Simulation summary

rev-vdW-DF2 run on Ta2VB6 [R-3m] (remark: doubtful: it includes the strain energy of another functional's geometry) finished: enthalpy of formation = -0.7 eV per atom
r2SCAN run on Ca2FeOsO6 (calcium iron osmium oxide) [#11] finished: net magnetic moment μ = 0.0 Bohr magnetons per atom
r2SCAN run on WRe2B [Pnma] finished: D_calc = 18.63 g/cm3, cohesive energy (E_coh) = 7.55 eV per atom, density of states at the Fermi level = 0.46 per eV per atom
LDA run on ScAl2N3 [I-4m2] (remark: doubtful) finished: reciprocal of the direction-averaged inverse hole effective mass = 1.723 m_0
MEAM (force field) run on Rh [Fm-3m] finished: average volume per atom = 14 Å^3/atom; vs experimental value: volume 13.75 Å³/atom (diffraction)
r2SCAN run on TiSiO4 [#82] finished: net magnetic moment μ = 0.0 Bohr magnetons per atom
r2SCAN run on Cu2AuNbSe4 (copper gold niobium selenide) [#111] finished: enthalpy of formation = -0.5 eV per atom
PBEsol run on Li2NiH4 [I4/mmm] finished: e-ph-limited resistivity at room temperature, minimised over current direction = 6.72 micro-ohm cm, ρ_max/ρ_min over crystal directions = 2.14, electron-phonon resistivity at 77 K in the Ziman approximation = 0.43 micro-ohm cm, phonon-limited (1/ρ)(dρ/dT) at room temperature = 0.59 % per K, Drude relaxation time at room temperature = 25.9 fs, DFT-PBEsol intraband plasma frequency = 4.81 eV
r2SCAN0 run on K2CaBeF6 [Fm-3m] finished: enthalpy of formation = -3.5 eV per atom
LDA run on TiO2(B) [C2/m] (remark: doubtful: it includes the strain energy of another functional's geometry) finished: enthalpy of formation = -3.4 eV per atom; vs experimental value: TiO2 (phase not stated): formation enthalpy -944.7 kJ/mol (298 K)
PBEsol run on ScAuGe (scandium gold germanide) [#186] finished: direction-averaged Drude plasma frequency = 1.516 eV, unscreened plasma energy in the basal plane = 1.657 eV, c-axis unscreened plasma energy = 1.182 eV, (ρλ)_avg over directions = 72.01 10⁻¹⁶ Ω m², resistivity–mean free path product in the basal plane = 73.96 10⁻¹⁶ Ω m², ρλ along the c-axis = 68.41 10⁻¹⁶ Ω m²
r2SCAN run on TbScS3 [R32] finished: D_calc = 4.26 g/cm3, energy above the lowest-energy combination of other phases = 52 meV per atom
r2SCAN+rVV10 run on cubic Laves phase ThRu2 finished: D_calc = 13.09 g/cm3, energy above the lowest-energy combination of other phases = 51 meV per atom, cohesive energy (E_coh) = 6.88 eV per atom, density of states at the Fermi level = 1.20 per eV per atom
r2SCAN+rVV10 run on LaSnTe3 (lanthanum tin telluride) [#129], (0 0 1) slab finished: E_surf = 0.3 J m-2
PBEsol run on CaHfCd6 intermetallic [#123], neutral Cd-site vacancy (VCd) (site 1 of 2), supercell size: 32 atoms finished: mean density of states in a window of roughly ±0.4 eV centred on E_F = 0.637 states/eV per atom
HSE06 run on HfO2 [P42/nmc] finished: computed direct band gap = 6.41 eV, D_calc = 10.54 g/cm3, energy above the lowest-energy combination of other phases = 50 meV per atom; vs experimental value: HfO2 (monoclinic, P21/c): smallest direct gap 5.61 eV (powder, 300 K, diffuse reflectance); HfO2 (tetragonal, P42/nmc): density 10.01 g/cm³ (theoretical density)
r2SCAN run on KNaS (potassium sodium sulfide) [#129] finished: enthalpy of formation = -1.3 eV per atom
PBEsol run on TaWMoP3 [P-6] finished: a-axis lattice constant = 5.618 Å, c lattice constant = 3.206 Å, D_calc = 10.49 g/cm3, average nearest-neighbour interatomic distance = 2.457 Å
PBE+D3 run on CsAu2 intermetallic [#191] finished: mean density of states in a window of roughly ±0.2 eV centred on E_F = 0.214 states/eV per atom
r2SCAN run on Ba2AuBi intermetallic [#225] finished: D_calc = 7.76 g/cm3, cohesive energy (E_coh) = 3.48 eV per atom
a learned potential, harmonic, on a structure that the potential relaxed and DFT didn't run on Li6ZnTe4 [P63mc] finished: frequency of the softest zone-centre optic mode with a machine-learning interatomic potential (negative when imaginary) = 30 cm^-1, MLIP highest zone-center phonon frequency without the non-analytical correction = 380 cm^-1, MLIP-predicted frequency of the softest cell-doubling mode (negative for an unstable mode) = 17 cm^-1, largest imaginary phonon frequency from a machine-learning potential (given as negative, 0 if none) = 0 cm^-1, MLIP maximum phonon frequency = 391 cm^-1, MLIP-predicted mean phonon wavenumber = 178 cm^-1
rev-vdW-DF2 run on CdI2-type FeCl2, two-dimensional (2D) nanosheet, 1 monolayer finished: average nearest-neighbour interatomic distance = 2.450 Å, vertical height h between the lowest and highest atoms = 2.825 Å, a-axis lattice constant = 3.467 Å
VASP (PBE+U) run on Ba impurity in a 30 nm Ga22In14N36 layer finished: trap level above the valence band edge = 1.015 eV, electron capture barrier = 0.112 eV, log₁₀ of the Shockley-Read-Hall (SRH) carrier lifetime = -8.76 s, internal quantum efficiency at 1000 A/cm² = 6.14 %
r2SCAN+rVV10 run on Ra3SnS4 [Cmc21] finished: highest hole effective mass in any crystal direction = 1.87 m_0, VB1–VB2 splitting at the VBM = 0.54 eV, minimum energy separation to the next conduction band for states near the CBM = 0.00 eV, closest approach in energy of the top valence band to the next lower band around the VBM = 0.37 eV